[LDA] Hf2Co3NiSi4 [P-4m2] (remark: without LO-TO splitting): highest-frequency Γ mode without LO–TO splitting = 536 cm⁻¹
[GFN1-xTB (tight binding)] InB3N3P [Amm2, No. 38] (remark: without LO-TO splitting): highest-frequency Γ mode without LO–TO splitting = 1461 cm⁻¹
[LDA] L12 TaRh3, +1.2% [001] uniaxial strain (remark: without LO-TO splitting): highest-frequency Γ mode without LO–TO splitting = 230 cm⁻¹
[r2SCAN] Be2CuAlS4 [I-42m, No. 121] (remark: without LO-TO splitting): highest-frequency Γ mode without LO–TO splitting = 566 cm⁻¹
[PET-OMat-S (machine-learned potential)] CaNi2O5 [Pmmn, No. 59] (remark: without LO-TO splitting): highest-frequency Γ mode without LO–TO splitting = 800 cm⁻¹
[r²SCAN+rVV10] Ta2PdSe2S4 [C2/m] (remark: without LO-TO splitting): highest-frequency Γ mode without LO–TO splitting = 374 cm⁻¹
[r2SCAN] InGa2AlSb4 [Amm2, No. 38] (remark: without LO-TO splitting): highest-frequency Γ mode without LO–TO splitting = 313 cm⁻¹
[r2SCAN] Pt5TlSi [P4/mmm, No. 123] (remark: without LO-TO splitting): highest-frequency Γ mode without LO–TO splitting = 368 cm⁻¹
[HSE06] monoclinic WO3 [P21/c, No. 14] (remark: doubtful: the cells may differ in a second way, such as a distortion that only some of them made, so their differences needn't come from the stated change; without LO-TO splitting): highest-frequency Γ mode without LO–TO splitting = 1115 cm⁻¹
[PBEsol] LaCuGa [C2/m, No. 12] (remark: without LO-TO splitting): highest-frequency Γ mode without LO–TO splitting = 199 cm⁻¹
[HSE06] CaPdSn [P4/nmm, No. 129] (remark: without LO-TO splitting): highest-frequency Γ mode without LO–TO splitting = 187 cm⁻¹
[r²SCAN+rVV10] 1T-TiSe2 [P-3m1, No. 164] (remark: has imaginary modes; without LO-TO splitting): highest-frequency Γ mode without LO–TO splitting = 303 cm⁻¹
[r²SCAN+U] Ca2LaMoO6 [P21/c] (remark: has imaginary modes; without LO-TO splitting): highest-frequency Γ mode without LO–TO splitting = 743 cm⁻¹
[PBEsol] cubic LaFeO3 [Pm-3m] (remark: doubtful; without LO-TO splitting): highest-frequency Γ mode without LO–TO splitting = 652 cm⁻¹; vs measured: LaFeO3 (Pnma): highest zone-centre phonon = 642 cm⁻¹ (at 80 K, by Raman scattering, on a powder)
[PET-OMat-S+D3(BJ) (machine-learned potential)] YScIn2N4 [I4/mmm, No. 139], at 16 gigapascals (remark: without LO-TO splitting): highest-frequency Γ mode without LO–TO splitting = 564 cm⁻¹
[r²SCAN+rVV10] MgSe [P63/m, No. 176] (remark: without LO-TO splitting): highest-frequency Γ mode without LO–TO splitting = 353 cm⁻¹
[r2SCAN] ZnAl6SnN8 [P-42m, No. 111] (remark: without LO-TO splitting): highest-frequency Γ mode without LO–TO splitting = 797 cm⁻¹
[r2SCAN] CuZr2 [C2/m, No. 12] (remark: without LO-TO splitting): highest-frequency Γ mode without LO–TO splitting = 240 cm⁻¹
[r2SCAN] Na2DyWO4(PO4) [Ibca] (remark: without LO-TO splitting): highest-frequency Γ mode without LO–TO splitting = 1146 cm⁻¹
[r²SCAN+U] Sr4CoNbO8 [Cmmm] (remark: without LO-TO splitting): highest-frequency Γ mode without LO–TO splitting = 846 cm⁻¹
[r2SCAN] Y2CrNiGe4 [Amm2] (remark: not the ground state; without LO-TO splitting): highest-frequency Γ mode without LO–TO splitting = 298 cm⁻¹
[r²SCAN+rVV10] Ga2Te5 [C2/m, No. 12] (remark: without LO-TO splitting): highest-frequency Γ mode without LO–TO splitting = 250 cm⁻¹
[r²SCAN+U] NiCo3F8 [P1, No. 1] (remark: without LO-TO splitting): highest-frequency Γ mode without LO–TO splitting = 587 cm⁻¹
[r²SCAN+rVV10] BN [P-6m2, No. 187], +1.5% [0001] uniaxial strain (remark: without LO-TO splitting): highest-frequency Γ mode without LO–TO splitting = 1375 cm⁻¹; vs measured: unstrained BN (hexagonal, P63/mmc): highest zone-centre phonon = 1370 cm⁻¹ (Lorentz oscillator parameters from literature infrared data)